Simulation summary

compound & symmetry & method & remark & net magnetic moment μ [μB per atom] & measured \\
\hline
FeLuNO & #123 & PBEsol & - & 0.94 & - \\
GdS$_3$Sc & #62 & BEEF-vdW & in its own antiferromagnetic order & 0.00 & - \\
Ce2O2S & P-3m1 & r²SCAN & - & 0.40 & - \\
As$_2$Sn$_2$Te$_5$ & #164 & r2SCAN+rVV10 & - & 0.00 & - \\
SiU$_3$ & #194 & r²SCAN & - & 0.00 & - \\
CsCeZnS3 & Cmcm & r2SCAN+rVV10 & - & 0.00 & - \\
F$_6$NaRuTl & #149 & r²SCAN & - & 0.22 & - \\
PdWO4 & C2/c & r2SCAN+U & - & 0.00 & - \\
1T-TiTe2 & P-3m1 & r2SCAN+D4 & - & 0.00 & - \\
Co$_2$Ge & #225 & r²SCAN & doubtful & 0.45 & - \\
MnPrSi$_2$ & #63 & r²SCAN & 4f moments left out & 0.00 & saturation moment per atom = 1 μB (powder, in a saturating field, 4.2 K, magnetisation extrapolated to infinite field) \\
HgCrF6 & R-3 & optPBE-vdW & - & 0.25 & - \\
Be$_3$MgTe$_4$ & #115 & r2SCAN+rVV10 & - & 0.00 & - \\
Ni$_4$W & #166 & AM05 & - & 0.32 & - \\
Hf6FeAl2 & P-62m & r²SCAN & - & 0.00 & - \\
Bi$_4$Cs$_3$Tl$_7$ & #71 & r2SCAN+rVV10 & - & 0.00 & - \\